With DFT-HSE06, we obtain for Fe$_{5}$Si (space group Cmmm, No. 65) a volume of 12.3 Å³/atom.
With MS0, we obtain for Mg$_{2}$Sc$_{3}$Ag (space group P4/mmm, No. 123) a volume of 22.0 Å³/atom.
With DFT-HSE06, we obtain for In2Al2PAs3 (space group P3m1) (+2.4% biaxial strain in the (10-10) plane) a volume of 25.7 Å³/atom.
Calculations on BiPtTiO$_{6}$ (space group C2, No. 5) with HSE06+D3 yield a volume of 11.3 Å³/atom.
With DFT-r2SCAN, we obtain for In$_{7}$Te (space group Fm$\bar{3}$m, No. 225) a volume of 28.0 Å³/atom.
Calculations on Th$_{3}$N$_{4}$ (space group R$\bar{3}$m, No. 166) with rVV10 yield a volume of 17.5 Å³/atom. Measurements on it find a volume of 16.94 Å³/atom (diffraction).
Calculations on TiZn$_{2}$Al$_{5}$ (space group C2/m, No. 12) ((010) plane strained biaxially by +2%) with DFT-PBEsol yield a volume of 16.1 Å³/atom.
Calculations on Na$_{2}$BaS$_{2}$ (space group P$\bar{3}$m1, No. 164) with DFT (LDA) yield a volume of 25.4 Å³/atom.
With DFT-PBEsol, we obtain for TiAuGa (space group F$\bar{4}$3m, No. 216) a volume of 18.1 Å³/atom.
Calculations on Y$_{2}$RuO$_{6}$ (space group P2$_{1}$2$_{1}$2$_{1}$, No. 19) with DFT-r2SCAN yield a volume of 12.6 Å³/atom.
With DFT-PBEsol, we obtain for Hf2VMo2 (space group R-3m) (+3.6% uniaxial strain along [11-20]) a volume of 17.0 Å³/atom.
Calculations on SrAuAl$_{6}$ (space group P4/mmm, No. 123) with DFT-r2SCAN yield a volume of 20.4 Å³/atom.
Calculations on YRh$_{2}$Al$_{3}$ (space group P6/mmm, No. 191) with DFT-r2SCAN yield a volume of 17.0 Å³/atom.
With DFT-r2SCAN, we obtain for Sn$_{2}$Si$_{7}$C (space group R3m, No. 160) ((0001) plane strained biaxially by +0.75%) a volume of 20.9 Å³/atom.
Calculations on Sr7H12Cl2 (space group P-6) with DFT-r2SCAN yield a volume of 16.1 Å³/atom.
Calculations on Mg$_{2}$Au$_{3}$Sn (space group P4/mmm, No. 123) with DFT-r2SCAN yield a volume of 18.8 Å³/atom.
Calculations on rock salt AgF (space group Fm$\bar{3}$m, No. 225) with HSE06+D3 yield a volume of 14.9 Å³/atom. Experiment gives it a volume of 14.89 Å³/atom (diffraction).
With rigid-ion Morse (force field), we obtain for GeSiO4 (space group I41md) (-1% uniaxial strain along [110]) a volume of 8.9 Å³/atom.
With DFT-r2SCAN, we obtain for MnHfN$_{2}$ (space group P3m1, No. 156) a volume of 12.3 Å³/atom.
Calculations on YbAm2NbO6 (space group P21/c) with DFT-r2SCAN yield a volume of 13.8 Å³/atom.
Calculations on Y$_{3}$Ni$_{4}$Sn$_{4}$ (space group Immm, No. 71) with DFT-HSE06 yield a volume of 19.6 Å³/atom.
Calculations on C$_{26}$H$_{20}$Eu$_{2}$N$_{4}$O$_{18}$ (space group P$\bar{1}$, No. 2) with r2SCAN+rVV10 yield a volume of 10.1 Å³/atom.
With PET-OMAD-S (machine-learned potential), we obtain for Mg$_{2}$Zn$_{3}$CdSe$_{4}$Te$_{2}$ (space group P1, No. 1) a volume of 26.5 Å³/atom.
With DFT-r2SCAN, we obtain for AgAu(CN)4 (space group P2/c) a volume of 19.6 Å³/atom.
With r2SCAN+rVV10, we obtain for CsNaTe (space group P4/nmm) a volume of 39.5 Å³/atom.
Calculations on Kr (space group Fm$\bar{3}$m, No. 225) (at 2 gigapascals) with HSE06+D3 yield a volume of 38.0 Å³/atom.
Calculations on ordered NaSn$_{0.75}$Ge$_{0.25}$P (space group P3m1, No. 156) with r2SCAN+rVV10 yield a volume of 24.4 Å³/atom.
Calculations on RuNi$_{2}$Si$_{4}$ (space group R$\bar{3}$m, No. 166) with DFT (LDA) yield a volume of 13.0 Å³/atom.
Calculations on Ga$_{2}$B$_{3}$N$_{3}$P$_{2}$ (space group I$\bar{4}$m2, No. 119) (at 9 gigapascals) with SevenNet-l3i5 (machine-learned potential) yield a volume of 9.4 Å³/atom.
With DFT-HSE06, we obtain for MgBeSe2 (space group I-42d) a volume of 21.3 Å³/atom.
Calculations on MnP-type NiSi (space group Pnma, No. 62) with RPBE yield a volume of 12.5 Å³/atom. In the lab, NiSi (Pnma) shows a volume of 12.09 Å³/atom (diffraction).
Calculations on Al$_{3}$B$_{2}$As$_{5}$ (space group R3m, No. 160) with DFT-HSE06 yield a volume of 19.1 Å³/atom.